Calculated properties

* Fe6CoGe (R3m), (01-15) surface: r2SCAN meta-GGA surface formation energy 2.24 J/m^2
* Si3N4 (P63/m), Sb migration by the interstitial mechanism, β-phase, charge -1: HSE06 hybrid DFT migration energy barrier along the [0 0 1] direction 0.02 eV
* RbLuYSbO6 (C2, monoclinic): r2SCAN0 clamped-ion dielectric permittivity ε(∞) 2.98, wavenumber of the lowest optical phonon at the Γ point 34 1/cm, ω_max(Γ) with LO–TO splitting 763 1/cm
* La2TeO6 (P21): HSE06 hybrid DFT computed direct gap Eg^dir 4.86 eV, computed Eg (with SOC) 4.84 eV; vs measured: La2TeO6 (P212121): band gap 4.3 eV (powder, diffuse reflectance), optical gap 4.3 eV (roughly, at an unstated temperature, from a diffuse-reflectance Tauc plot, on a powder)
* La5PtAu2 (Pbam, orthorhombic): r2SCAN meta-GGA hyperbolic window width 0.00 eV, interband ε2 averaged over 800–2500 nm 48
* LuOBr (P4/nmm, tetragonal), hole carriers: r2SCAN with spin–orbit coupling peak τ-scaled power factor σS²/τ at 300 K 7.9 ×10¹⁰ W/(m K² s), peak τ-scaled power factor σS²/τ at 600 K 18 ×10¹⁰ W/(m K² s), peak τ-scaled power factor σS²/τ at 900 K 32 ×10¹⁰ W/(m K² s)
* RbLaMo2O8 (P4/nnc, tetragonal), at 600 K: r2SCAN meta-GGA a-axis phonon thermal conductivity κph 1.1 W/m·K, lattice thermal conductivity along the b axis 1.1 W/m·K, phonon thermal conductivity parallel to c 1.3 W/m·K
* Ba2Pd2Au (C2/m, monoclinic): r2SCAN meta-GGA cell volume per atom 28.9 A^3/atom
* TiTa2AgZnSn2Ge (P4bm, tetragonal): r2SCAN meta-GGA formation enthalpy -0.14 eV/atom
* Cs3HgZn2F9 (P-3m1, trigonal): HSE06 hybrid DFT computed direct gap Eg^dir 4.53 eV, computed Eg (with SOC) 4.14 eV, computed minimum direct band gap with spin-orbit coupling 4.48 eV
* Th2OsI2 (R-3m, rhombohedral): r2SCAN+rVV10 unscreened free-carrier plasma energy ħω_p 1.78 eV, minimum Drude plasma frequency over polarization directions 0.20 eV, energy of the lowest plasmon mode 15.28 eV, solar absorptance at zero transmittance 63 %, visible transmittance T_vis at a film thickness of 10 nm 43 %, hyperbolic window width 0.13 eV
* Pt2Ge3 (R-3c, rhombohedral): r2SCAN meta-GGA imaginary part of the interband dielectric function at 3 eV 15, imaginary part of the interband dielectric function at 5 eV 9.8